DFT results

- Mn4Co in I4/mmm: DFT (r2SCAN) formation energy per atom -0.12 eV/atom
- La2NBi in P4/nmm, tetragonal: DFT (LDA) formation energy per atom -1.41 eV/atom
- ScCoRhSi2 (scandium cobalt rhodium silicide) in I-4m2, tetragonal: DFT (r2SCAN) formation energy per atom -0.88 eV/atom
- Rh2Sb (rhodium antimonide) in Fm-3m, cubic: DFT (r2SCAN) formation energy per atom -0.37 eV/atom
- AuSn2Bi in Cmcm: r²SCAN+rVV10 formation energy per atom -0.01 eV/atom
- BaSrAu4 in Immm: DFT (r2SCAN) formation energy per atom -0.80 eV/atom
- Ba3Al2Se6 (barium aluminum selenide) in I4/mmm, tetragonal: hybrid DFT (HSE06) (remark: doubtful: it includes the strain energy of another functional's geometry) formation energy per atom -1.66 eV/atom
- intermetallic Y3Al4Sn2 in C2/m, monoclinic: DFT (r2SCAN) formation energy per atom -0.52 eV/atom
- RuNiCuGa in F-43m: rVV10 formation energy per atom -0.06 eV/atom
- Mg5BeNiO8 (magnesium beryllium nickel oxide) in Immm, orthorhombic: hybrid DFT (HSE06) formation energy per atom -2.31 eV/atom
- PtH2I6 in C2/c, monoclinic: r²SCAN+rVV10 formation energy per atom -0.07 eV/atom
- Sc3RhIn2 in Cmmm: DFT (r2SCAN) formation energy per atom -0.67 eV/atom
- HAlSO5 in C2/c: PBEsol+D3(BJ) (remark: doubtful: it includes the strain energy of another functional's geometry) formation energy per atom -2.02 eV/atom
- intermetallic Ba3Pd2In4 in C2/m, monoclinic: DFT (r2SCAN) formation energy per atom -0.56 eV/atom
- intermetallic Ba2Mg3Ag in R-3m, rhombohedral: SevenNet-l3i5 (machine-learned potential) formation energy per atom -0.11 eV/atom
- intermetallic Al3Zr in P4/mmm, tetragonal: hybrid DFT (HSE06) (remark: doubtful: it includes the strain energy of another functional's geometry) formation energy per atom -0.16 eV/atom; vs measured: Al3Zr (D023 tetragonal (tI16), I4/mmm): formation enthalpy = -206.4 kJ/mol (298 K, solution calorimetry in liquid Al)
- Gd7Ti8O26 (gadolinium titanium oxide) in P1, triclinic: r²SCAN+U formation energy per atom -3.52 eV/atom
- Sr2Ge5N8 in Pmn21: DFT-PBEsol formation energy per atom -0.46 eV/atom
- CsCu2TaS4 in Ama2: r²SCAN+rVV10 formation energy per atom -1.04 eV/atom
- KFeAsF6 in C2: r²SCAN+U formation energy per atom -2.46 eV/atom
- Sr2V0.75Sn0.25O4 in I4/mmm, random alloy: r²SCAN+U formation energy per atom -2.93 eV/atom
- Cu2MnSnSe2S2 in C2: DFT (r2SCAN) formation energy per atom -0.55 eV/atom
- ClO2F in Cc: r²SCAN+rVV10 formation energy per atom -0.31 eV/atom
- LiSr4B3N6 in Im-3m, cubic: DFT (r2SCAN) formation energy per atom -1.28 eV/atom
- Cs10LaIr9O30 (cesium lanthanum iridium oxide) in R-3m, rhombohedral: DFT (r2SCAN) formation energy per atom -1.33 eV/atom
- La3IrGa3Ge2 in P-62m: DFT (r2SCAN) formation energy per atom -0.84 eV/atom
- Gd3FeO6 (gadolinium iron oxide) in Cmc21, orthorhombic: r²SCAN+U formation energy per atom -3.30 eV/atom
- CaCuP2O7 in P21/c, monoclinic: B3LYP formation energy per atom -2.40 eV/atom
- In2CO in I-42d: MACE-MPA-0 (machine-learned potential) formation energy per atom -0.21 eV/atom
- Rb2KZnBr5 in I4/mcm: r²SCAN+rVV10 formation energy per atom -1.69 eV/atom
- TlLa4AlTiTa4O20 in P21, monoclinic: DFT (r2SCAN) formation energy per atom -3.30 eV/atom
- SnGe3Se2Te2 in R3m, rhombohedral: hybrid DFT (HSE06) (remark: doubtful: it includes the strain energy of another functional's geometry) formation energy per atom -0.16 eV/atom